TiNaS$_2$ (R$\bar{3}$m, no. 166) / PBEsol / ρλ perpendicular to the c-axis: 11.21 10⁻¹⁶ Ω m² / ρ$_0$ × λ (∥ c): 163.8 10⁻¹⁶ Ω m²
TaTiN (P3m1, no. 156) / r2SCAN / electronic density of states near the Fermi level (within about 0.2 eV): 0.255 states/eV per atom / mean Fermi velocity ⟨v$_F$⟩: 4.165 10⁵ m/s
CeLi$_2$P$_2$ (P$\bar{3}$m1, no. 164) / r2SCAN / bulk modulus K: 58 GPa
FeS$_2$C$_2$N$_2$ (C2/m, no. 12) / r²SCAN+rVV10 / mean atomic volume: 16.4 Å3/atom; vs measured: volume = 16.92 Å³/atom (10 K, diffraction)
SnGeO$_3$ (R$\bar{3}$, no. 148) / r²SCAN+rVV10 / mean atomic volume: 14.6 Å3/atom
bcc W / LDA / electronic density of states near the Fermi level (within about 0.4 eV): 0.489 states/eV per atom
ordered GeI$_{0.5}$Cl$_{1.5}$ (Cm, no. 8) / DD-r²SCANH with spin-orbit coupling / minimum direct energy gap less the fundamental gap with the dielectric-dependent hybrid DD-r²SCANH: 0.02 eV
RhMgH (I4/mmm, no. 139) / r2SCAN / bulk resistivity at room temperature: 10.4 μΩ-cm